BaLu2Hf4S12 (P-1) by r2SCAN+rVV10 -> formation energy from the elements -2.03 eV/atom
orthorhombic (H3O)LiSO4 (No. 33) by DFT (r2SCAN) -> maximum effective transverse piezoelectric stress constant of a clamped thin film 0.18 C m⁻², maximum harvesting FOM (e31,f)²/(ε_0ε_r) 0.61 GPa
tetragonal CaPt3P (No. 129) by DFT (r2SCAN) -> percent change in lattice parameter a per 1% change in volume 0.40, percentage change in lattice constant c for a volume change of 1% 0.20
α-aluminium oxide, substitutional calcium impurity at the aluminum site next to an oxygen vacancy by PBE0 (remark: at or just beyond a band edge in HSE06) -> trap level Et − Ev (-1/-2) 8.52 eV, trap depth Ec − Et (-1/-2) 0.34 eV
monoclinic RhAgP2O8 (No. 12) by PBEsol+DMFT -> largest long-lived d-shell local moment in the paramagnetic state 0.070 μB, max. d-shell μ_inst 1.086 μB
Sr3TcH7 (P63/mmc) by DFT (r2SCAN) -> average net Bader charge per Sr atom 1.47 e, average net Bader charge per Tc atom 0.09 e, average net Bader charge per H atom -0.64 e
tetragonal Y2MgZn2 (No. 127) by DFT (r2SCAN) -> average net Bader charge per Y atom 1.50 e, average net Bader charge per Mg atom 0.94 e, average net Bader charge per Zn atom -1.97 e
rhombohedral CaSnF6(01-12) grown on cubic Xe(110), fit 3 by r2SCAN+rVV10 with HSE06 band edges -> valence band discontinuity ΔEv (positive if higher in CaSnF6) -3.24 eV, conduction band discontinuity ΔEc (positive if higher in CaSnF6) -2.24 eV
Ga4GeSb2Se (I-42m) by r2SCAN + spin-orbit coupling (remark: The undoped crystal's own electrons and holes change the coefficient by 10 μV/K or more up to 10¹⁹ per cm³ at 600 K and up to 10¹⁹ at 900 K, and the second set's often at heavier doping and lower temperature too. Those values, of which some even have their sign reversed, hang on the gap, and on giving electrons and holes the same relaxation time. r2SCAN usually makes a gap too narrow. HSE06 gives these bands a gap of 0.58 eV) -> intrinsic σ/τ at 300 K 0.010 ×10¹⁸ per Ω m s, intrinsic σ/τ at 600 K 0.31 ×10¹⁸ per Ω m s, intrinsic σ/τ at 900 K 1.3 ×10¹⁸ per Ω m s
Sr4MnSn3O12 (Im-3m) by r2SCAN+U (remark: has imaginary modes) -> most negative vibrational frequency of the lattice -147 cm-1, phonon cutoff frequency 857 cm-1
SrMg5Ge2 (Immm) by DFT (r2SCAN) -> incompressibility 46 GPa
tetragonal Bi4O4ICl3 (No. 99) by hybrid DFT (HSE06) -> calculated minimum direct energy gap 3.00 eV, calculated SOC-corrected band gap 1.96 eV, calculated minimum vertical band gap in the presence of SOC 2.29 eV [observed: Bi4O4ICl3 (alloy, P4/nmm): band gap 2.24 eV (optical absorption edge)]
trigonal SrNiTeO6 (No. 149) by G0W0@r2SCAN -> calculated fundamental band gap from G₀W₀ 3.03 eV
CaGeO3 (C2/c) by DFT (r2SCAN) -> average electron effective mass 0.46 m_0
bixbyite indium sesquioxide, indium vacancy next to an oxygen vacancy by DFT (r2SCAN) (remark: the host may rearrange around v_In–v_O(+2)) -> Eb (energy cost of separating the pair) for (V_In–V_O)^{+2} formed from V_In^{0} + V_O^{+2} 1.38 eV
In4MgS3 (P2/c) by PET-OMAD-S (machine-learned potential) -> formation energy from the elements -0.32 eV/atom